Computed values

crystal  symmetry  theory  result  expt.
C₁₄H₁₂N₄O₃S  #4  r²SCAN+rVV10  theoretical least direct gap 2.11 eV  -
SrAg₂F₄  #65  HSE06  theoretical least direct gap 2.93 eV; theoretical band gap with spin-orbit coupling 2.84 eV; theoretical least direct gap with spin-orbit coupling 2.85 eV  -
C₇H₃F₃O₂  #14  HSE06  theoretical least direct gap 4.52 eV; theoretical band gap with spin-orbit coupling 4.47 eV  -
Hf₂TiO₆  #136  HSE06  theoretical least direct gap 4.36 eV; theoretical band gap with spin-orbit coupling 4.31 eV; theoretical least direct gap with spin-orbit coupling 4.35 eV  -
Yb₂Ru₂O₇  #227  HSE06  theoretical least direct gap 2.04 eV  -
K₃PaU₃S₈  #166  HSE06  theoretical least direct gap 0.32 eV  -
Ge2SeS  Pmc21  HSE06  theoretical least direct gap 1.62 eV  Ge2SeS (alloy, Pnma): smallest direct gap = 1.38 eV (polarised absorption and photoreflectance)
Sr₂Zn₃F₁₀  #12  HSE06  theoretical least direct gap 6.83 eV; theoretical band gap with spin-orbit coupling 6.79 eV  -
PuBr₂Cl₅  #12  HSE06  theoretical least direct gap 1.07 eV  -
Cd₄B₆O₁₃  #217  HSE06  theoretical least direct gap 4.31 eV; theoretical band gap with spin-orbit coupling 4.20 eV  -
KAu(N3)4  C2/c  HSE06  theoretical least direct gap 2.70 eV; theoretical band gap with spin-orbit coupling 2.65 eV; theoretical least direct gap with spin-orbit coupling 2.73 eV  -
BiRhO₃  #63  HSE06  theoretical least direct gap 2.32 eV; theoretical band gap with spin-orbit coupling 1.95 eV; density 9.91 g/cm³; energy above competing phases 1 meV/atom  BiRhO3 (Pnma): band gap = 1.3 eV (powder, diffuse reflectance)
Na₂InAlF₆  #146  HSE06  theoretical least direct gap 4.95 eV; theoretical band gap with spin-orbit coupling 4.66 eV  -
Rb₂MnF₅  #123  GW (G0W0@r²SCAN)  theoretical least direct gap 5.57 eV; theoretical band gap with spin-orbit coupling 5.57 eV; quasiparticle weight at valence top 0.76; quasiparticle weight at conduction bottom 0.76  -
Sn₂OClF  #67  HSE06  theoretical least direct gap 2.71 eV; theoretical band gap with spin-orbit coupling 2.67 eV; theoretical least direct gap with spin-orbit coupling 2.70 eV  -
Co₄(C₂O₄)(PO₄)₂·2H₂O  #14  HSE06  theoretical least direct gap 4.26 eV  -
La₄Ti₅O₂S₁₂  #38  HSE06  theoretical least direct gap 1.19 eV  -
C7H4N4S  P21/c  HSE06  theoretical least direct gap 3.69 eV; theoretical band gap with spin-orbit coupling 3.65 eV  -
Cs₂NaAlCl₆  #225  r²SCAN+rVV10  theoretical least direct gap 4.88 eV  -
Rb₂PdGeO₄  #2  HSE06  theoretical least direct gap 3.19 eV; theoretical band gap with spin-orbit coupling 3.18 eV  -
C₃₆H₃₀I₂P₂Pd  #2  HSE06  theoretical least direct gap 2.93 eV; theoretical band gap with spin-orbit coupling 2.71 eV; theoretical least direct gap with spin-orbit coupling 2.74 eV  -
LiAgF₄  #12  HSE06  theoretical least direct gap 3.21 eV; theoretical band gap with spin-orbit coupling 2.91 eV  -
Sr₃As₂O  #55  HSE06  theoretical least direct gap 1.53 eV; theoretical band gap with spin-orbit coupling 1.32 eV  -
Ba₅Sb₃F  #140  HSE06  theoretical least direct gap 1.29 eV; theoretical band gap with spin-orbit coupling 0.95 eV; theoretical least direct gap with spin-orbit coupling 1.13 eV  -